Simulation summary

r²SCAN+rVV10 run on PtGe2Te2S2 (No. 12), calculated at 600 K finished: median group velocity of heat-carrying phonons along the direction of lowest thermal conductivity = 1.1 km s⁻¹, median phonon lifetime (heat-carrying modes, minimum-κ direction) = 45 ps
r2SCAN meta-GGA run on Sr2RhAuAl4 (Amm2) (remark: metallic, and in good metals electrons carry most of the heat) finished: B/G = 1.61, compressional wave velocity = 4.46 km s⁻¹, shear wave velocity = 2.60 km s⁻¹, average elastic wave velocity vm = 2.88 km s⁻¹, Debye temp. = 303 K, minimum lattice thermal conductivity κ_min = 0.67 W/m·K
rSCAN run on HfPdGe (F-43m) finished: lowest q = 0 optical phonon frequency ν_opt (minus sign if imaginary) = 170.1 cm^-1
r²SCAN+rVV10 run on AsF3 (arsenic trifluoride) (No. 160) finished: calculated band gap = 6.04 eV
HSE06 with spin–orbit coupling run on PdNi3TiZr2As4 (No. 6) finished: electrical conductivity per relaxation time σ/τ of the undoped material in its most conductive direction at 300 K = 29 ×10¹⁸ per Ω m s, electrical conductivity per relaxation time σ/τ of the undoped material in its most conductive direction at 600 K = 32 ×10¹⁸ per Ω m s, electrical conductivity per relaxation time σ/τ of the undoped material in its most conductive direction at 900 K = 38 ×10¹⁸ per Ω m s, second-largest eigenvalue of the σ/τ tensor at zero doping and 300 K = 20 ×10¹⁸ per Ω m s, second-largest eigenvalue of the σ/τ tensor at zero doping and 600 K = 21 ×10¹⁸ per Ω m s, second-largest eigenvalue of the σ/τ tensor at zero doping and 900 K = 24 ×10¹⁸ per Ω m s
r2SCAN meta-GGA run on Rh5Fe4Mg (No. 123) finished: electric field gradient (EFG) Vzz at magnesium nuclei = -0.03 ×10²¹ V/m²
r²SCAN+rVV10 run on ordered TeBrCl (No. 1), (001) surface finished: surface energy γ = 0.11 J m⁻²
r²SCAN+U run on Ru4Mn2BaO11 (No. 15) finished: N_5d(EF) of Ba in states/(eV·Ba atom) = 0.023, N_3d(EF) of Mn in states/(eV·Mn atom) = 0.18, N_4d(EF) of Ru in states/(eV·Ru atom) = 0.85, N_2p(EF) of O in states/(eV·O atom) = 0.12
r²SCAN+U+rVV10 run on AuCoF6 (No. 2), (010) surface, F termination above F and F finished: surface energy γ = 0.22 J m⁻²
r²SCAN+rVV10 run on CaSnSeS (Pmm2) finished: me* = 0.17 m_e
r²SCAN shifted to the HSE06 gap run on CuHgPO4 (C2/m) finished: direct absorption edge (α = 1 μm⁻¹) = 3.80 eV, calculated E_onset − Eg = 0.02 eV, direct absorption edge (α = 10 μm⁻¹) = 3.87 eV, α_dir(589 nm) = 0.00 per μm, ideal solar cell efficiency for a 0.5 μm thick absorber with direct absorption only = 0.2 %
HSE06 hybrid DFT run on ThSrS3 (No. 62) finished: calculated band gap = 2.84 eV
r2SCAN meta-GGA run on RhSbP (No. 14), calculated at 300 K finished: κL,a = 25 W/m·K, κL along b = 26 W/m·K, lattice thermal conductivity along the c axis = 25 W/m·K
r²SCAN+rVV10 run on Y6Te2S (No. 12) finished: Im ε_inter at ħω = 0.5 eV = 39, Im ε_inter at ħω = 0.75 eV = 32, Im ε_inter at ħω = 1 eV = 22, Im ε_inter at ħω = 1.25 eV = 17, Im ε_inter at ħω = 1.5 eV = 16, Im ε_inter at ħω = 2 eV = 14
DFT (PBEsol) run on NbZrB4 (No. 47), superlattice with a 1 + 1 repeat finished: e-ph coupling constant = 0.393, electronic MFP λe (T = 300 K) = 13.20 nm
r²SCAN with spin–orbit coupling run on NbBa5N5 (No. 57) finished: hole-band spin splitting = 0.00 meV, valence-band spin-splitting strength αv = 0.00 eV Å, conduction-band spin splitting = 0.00 meV, CB spin-splitting coefficient α = 0.00 eV Å
HSE06 with spin–orbit coupling run on InPt2Hf2Sb (No. 122), mobile electrons finished: Seebeck coefficient α for a doping density of 1e+18/cm³ at 900 K = -644 uV/K, Seebeck coefficient α for a doping density of 1e+19/cm³ at 900 K = -504 uV/K, Seebeck coefficient α for a doping density of 1e+20/cm³ at 900 K = -308 uV/K, Seebeck coefficient α for a doping density of 1e+21/cm³ at 900 K = -127 uV/K
r²SCAN+U run on Ti2(SO4)3 (titanium(III) sulfate) (No. 2) finished: stiffness matrix element C44 = 43.9 GPa, stiffness matrix element C55 = 32.6 GPa, stiffness matrix element C66 = 28.7 GPa, stiffness matrix element C14 = -18.4 GPa, stiffness matrix element C15 = 3.5 GPa, stiffness matrix element C16 = 2.7 GPa
r2SCAN meta-GGA run on Ru4VNb3 (No. 123) finished: Bader partial charge averaged over Nb sites = 1.08 e, Bader partial charge averaged over V sites = 1.15 e, Bader partial charge averaged over Ru sites = -1.10 e
r²SCAN with spin–orbit coupling run on Mg15ZnO16 (P4/mmm), electrons finished: Seebeck coefficient α for a doping density of 1e+18/cm³ at 600 K = -456 uV/K, Seebeck coefficient α for a doping density of 1e+19/cm³ at 600 K = -262 uV/K, Seebeck coefficient α for a doping density of 1e+20/cm³ at 600 K = -99 uV/K
r2SCAN meta-GGA run on ordered RuGe0.5Si0.5 (No. 123) finished: N(EF) = 0.15 per eV per atom
DFT (PBEsol) run on YTaN2O (Fmm2) finished: calculated band gap = 1.21 eV [experiment: YTaN2O (alloy, Pnma): band gap = 2.1 eV (diffuse reflectance)]
HSEsol run on cubic thallium manganese chloride finished: isotropic shear modulus = 19.4 GPa, E_iso = 50.1 GPa, ν (polycrystalline) = 0.293, elastic stiffness c11 = 71.3 GPa, elastic stiffness c12 = 24.7 GPa, elastic stiffness c13 = 24.7 GPa
r²SCAN with spin–orbit coupling run on BiLaCaTe (No. 160) (remark: The undoped crystal's own electrons and holes change the coefficient by 10 μV/K or more up to 10¹⁹ per cm³ at 300 K, up to 10¹⁹ at 600 K and up to 10²⁰ at 900 K, and the second set's often at heavier doping and lower temperature too. Those values, of which some even have their sign reversed, hang on the gap, and on giving electrons and holes the same relaxation time. r2SCAN usually makes a gap too narrow. HSE06 gives these bands a gap of 0.14 eV) finished: intrinsic Seebeck coefficient at 300 K with DOS scattering = 56 uV/K, intrinsic Seebeck coefficient at 600 K with DOS scattering = -5 uV/K, intrinsic Seebeck coefficient at 900 K with DOS scattering = -32 uV/K